Simulation summary

Task: estimate the DFT (r2SCAN) result for GaY₃O₆ (Cmc2₁, No. 36).
Answer: ⟨q_Bader⟩(Y) 2.24 e, ⟨q_Bader⟩(Ga) 1.85 e and ⟨q_Bader⟩(O) -1.43 e

Q: What does DFT (r2SCAN) give for Zn₂AuMn (Fm3̄m, No. 225)?
A: The reflectance (λ = 450 nm) is 37 %, the reflectance (λ = 550 nm) is 39 %, the reflectance (λ = 633 nm) is 65 % and the reflectance (λ = 650 nm) is 67 %.

Q: What does r2SCAN+rVV10 give for SiAlZrON glass (24.3 at.% Si, 13 at.% Al, 3.2 at.% Zr, 29.1 at.% O and 30.3 at.% N) (remark: a learned potential made the glass; this method failed its lab check; its conductivities tend to be low)?
A: The vibrational thermal conductivity at 100 K in the Allen–Feldman model is 0.460 W m⁻¹ K⁻¹, the vibrational thermal conductivity at 150 K in the Allen–Feldman model is 0.719 W m⁻¹ K⁻¹, the vibrational thermal conductivity at 200 K in the Allen–Feldman model is 0.916 W m⁻¹ K⁻¹, the vibrational thermal conductivity at 250 K in the Allen–Feldman model is 1.06 W m⁻¹ K⁻¹, the vibrational thermal conductivity at 400 K in the Allen–Feldman model is 1.32 W m⁻¹ K⁻¹ and the vibrational thermal conductivity at 500 K in the Allen–Feldman model is 1.41 W m⁻¹ K⁻¹.

Task: estimate the hybrid DFT (HSE06) result for SnAg₂SrS₄ (I222, No. 23) (uniaxially strained by -2.4% along [010]).
Answer: volume per atom 24.1 Å^3/atom

Task: estimate the r2SCAN and r2SCAN+rVV10 result for 4H-SnS2 (P63mc).
Answer: optical permittivity ε_opt 6.65, lattice contribution to the static dielectric constant 6.34, refractive index (RI) 2.58, refractive index anisotropy (Δn) 0.469, below-gap reflectance 0.195 and electronic dipole polarizability 10.8 Å³ per formula unit
Measurements on SnS2 (CdI2 type, P-3m1) find a size of the birefringence of 0.69 (single crystal, at 690 nm). Measurements on SnS2 (P-3m1) find an electronic permittivity of 5.7 (along c) and a refractive index of 2.85 (in the basal plane).

Task: estimate the hybrid DFT (HSE06) result for In₃AsS₂ (Immm, No. 71).
Answer: density of states within about 0.2 eV of the Fermi energy 0.209 states/eV per atom, isotropic shear modulus μ (Hill approximation) 32.12 GPa, Hill-averaged Young's modulus 82.70 GPa, Poisson's ratio from the Hill-averaged bulk and shear moduli 0.287, longitudinal wave speed c_L in a polycrystal 4.251 km/s and shear sound speed (polycrystalline) 2.323 km/s

Q: What does r2SCAN+U give for NiY₂F₈ (C2/m, No. 12)?
A: The rigidity modulus is 40.8 GPa, the elastic modulus is 107 GPa, the transverse contraction ratio is 0.32, the ρ_calc is 4.51 g/cm3, the bulk modulus of elasticity is 95.5 GPa and the A_U is 3.7.

Task: estimate the DFT (r2SCAN) result for post-perovskite magnesium metagermanate (Cmcm, No. 63).
Answer: principal component of the electric field gradient at the magnesium site 1.35 ×10²¹ V/m², quadrupole asymmetry parameter for magnesium 0.15, size of the Mg NMR quadrupolar coupling C_Q 6.49 MHz, highest Mg NQR frequency 1.94 MHz, principal component of the electric field gradient at the germanium site 1.72 ×10²¹ V/m² and quadrupole asymmetry parameter for germanium 0.42

Q: What does r2SCAN with spin–orbit coupling give for SnAl₅Ac₃O₁₄ (P321, No. 150)?
A: The spin splitting of the valence band is 38 meV, the valence-band linear Rashba/Dresselhaus spin-splitting coefficient is 0.17 eV Å and the conduction-electron spin splitting is 0.00 meV.

Q: What does DFT (r2SCAN) give for BaMg2PtAl (P4/mmm)?
A: The density of states at the Fermi level with spin-orbit coupling is 0.22 per eV per atom.

Task: estimate the DFT (r2SCAN) result for VTi2Si2C5 (P3m1).
Answer: ΔE_f -0.17 eV atom⁻¹

Q: What does DFT (r2SCAN) give for 99Ru Mössbauer spectroscopy of Pd₂RuLa₆ (P2₁/c, No. 14)?
A: The Ru IS vs. Ru metal is 0.46 mm/s, the quadrupole coupling eQV_zz at the Ru site is 0.14 mm/s, the principal component of the electric field gradient at the ruthenium site is 1.79 ×10²¹ V/m² and the quadrupole asymmetry parameter for ruthenium is 0.98.

Task: estimate the DFT (r2SCAN) result for Sr2Ti2As2OF2 (I4/mmm).
Answer: square root of the c-axis mean-square displacement (MSD) of O at 298 K 0.134 angstrom, r.m.s. amplitude of thermal vibration of O transverse to the c-axis at T = 298 K 0.066 angstrom, square root of the c-axis mean-square displacement (MSD) of F at 298 K 0.105 angstrom and r.m.s. amplitude of thermal vibration of F transverse to the c-axis at T = 298 K 0.095 angstrom

Q: What does r2SCAN with HSE06 band edges give for MoNi on amorphous SiO2 (remark: a learned potential made the glass; doubtful)?
A: The p-type Schottky barrier height is 5.00 eV.

Task: estimate the r2SCAN+U result for SnNiBi₂O₆ (P2₁/c, No. 14).
Answer: Néel temperature T_N 4.3 K, T_MFA 8.4 K, T_CW -21 K, magnon energy bandwidth 3.8 meV, maximum magnon velocity 2.3 km/s and lowest magnon velocity 0.45 km/s

Task: estimate the DFT (r2SCAN) result for VPu₃Li₃S₈ (R3̄m, No. 166).
Answer: nearest-neighbour bond length d(V–S) 2.50 angstrom, nearest-neighbour bond length d(Li–S) 2.69 angstrom and nearest-neighbour bond length d(Pu–S) 2.74 angstrom

Q: What does PET-OMAD-S+D3(BJ) (machine-learned potential) give for cubic boron arsenide (F4̄3m, No. 216) (uniaxially strained by -1% along [001])?
A: The average lattice thermal conductivity at 300 K is 636.2 W m⁻¹ K⁻¹, the lattice contribution to the thermal conductivity normal to the c axis at 300 K is 648.7 W m⁻¹ K⁻¹, the c-axis κ_lat at 300 K is 611.2 W m⁻¹ K⁻¹ and the average lattice thermal conductivity of the isotopically pure crystal at 300 K is 679.5 W m⁻¹ K⁻¹.
Experiment gives unstrained BAs (F-43m) a thermal conductivity of 1320 W/(m K) (295 K) and a thermal conductivity of 1200 W/(m K) (300 K). Experiment gives unstrained BAs (zincblende, F-43m) a thermal conductivity of 1300 W/(m K) (single crystal, 298 K, nearly defect-free).

Q: What does DFT (r2SCAN) give for the (101) surface of GaIr₂BaP (I4mm, No. 107) (top layer a half-occupied layer of Ba, then Ir)?
A: The average surface energy is 1.32 J/m2 and the tensile surface stress averaged over both faces and all in-plane directions is 0.2 N/m.

Q: What does DFT (r2SCAN) give for TaTi₅ (Cm, No. 8)?
A: The DOS at E_F is 1.02 per eV per atom.

Task: estimate the DFT (r2SCAN) result for Sc2GeTe (R-3m).
Answer: imaginary part of the interband dielectric function at 3 eV 13 and imaginary part of the interband dielectric function at 5 eV 7.5

Task: estimate the DFT (r2SCAN) result for Ga₄PdMg₅ (P4/mmm, No. 123).
Answer: resistivity–mean free path product along the worst axis 11.8 ×10⁻¹⁶ Ω m²

Task: estimate the DFT (r2SCAN) result for Co₂GdGe₂ (I4/mmm, No. 139).
Answer: size of the Co NMR quadrupolar coupling C_Q 38.2 MHz, highest Co NQR frequency 8.18 MHz, principal component of the electric field gradient at the germanium site 7.51 ×10²¹ V/m², quadrupole asymmetry parameter for germanium 0.00, size of the Ge NMR quadrupolar coupling C_Q 35.6 MHz and highest Ge NQR frequency 5.93 MHz

Q: What does BEEF-vdW give for CsCl-type cesium auride?
A: The ΔE_f is -0.52 eV atom⁻¹.

Task: estimate the r2SCAN+rVV10 result for Mg₂TeSe (R3m, No. 160).
Answer: rigidity modulus 15 GPa and elastic modulus 40 GPa

Task: estimate the hybrid DFT (HSE06) result for SrCaCo(PO4)2 (P-1).
Answer: optical permittivity ε_opt 2.81, refractive index (RI) 1.68, refractive index anisotropy (Δn) 0.036, below-gap reflectance 0.064 and electronic dipole polarizability 14.7 Å³ per formula unit

Q: What does r2SCAN+rVV10 give for Sn4As2Se (Cmcm)?
A: The ρ_calc is 6.29 g/cm3, the energy above the convex hull of competing phases is 141 meV/atom, the crystal binding energy relative to isolated atoms is 3.29 eV atom⁻¹ and the Fermi-level density of states is 0.40 per eV per atom.

Task: estimate the r2SCAN+rVV10 result for Sr₆SeS₅ (C2/m, No. 12).
Answer: elastic stiffness constant C46 12.3 GPa

Q: What does DFT (r2SCAN) give for AlAu₅Pd₂ (Pbam, No. 55)?
A: The resistivity–mean free path product along the worst axis is 18.9 ×10⁻¹⁶ Ω m².

Task: estimate the DFT (PBEsol) result for Mn₂DyGeSi (I4mm, No. 107) (cell parameters taken from LaMn₂GeSi).
Answer: density of states within about 0.2 eV of the Fermi energy 1.873 states/eV per atom, spin polarization ratio near the Fermi energy -76.88 % and largest atomic spin magnetic moment 4.679 μB

Q: What does r2SCAN+rVV10 give for AuAgK₂Te₂ (P6̄m2, No. 187) (at 300 kelvin)?
A: The 50% quantile of the κ_L-weighted phonon frequency distribution for a 100 nm grain size is 36 1/cm and the 90% quantile of the κ_L-weighted phonon frequency distribution for a 100 nm grain size is 87 1/cm.

Task: estimate the hybrid DFT (HSE06) result for the (213̄1) surface of willemite (zinc silicate) (top layer Zn, then Zn and 3 O, from the bulk band edges).
Answer: valence band maximum below the vacuum level 8.18 eV

Q: What does DFT (r2SCAN) give for Zn5Ga7 (C2/m)?
A: The average Bader volume of Zn is 15.4 Å^3 and the average Bader volume of Ga is 18.6 Å^3.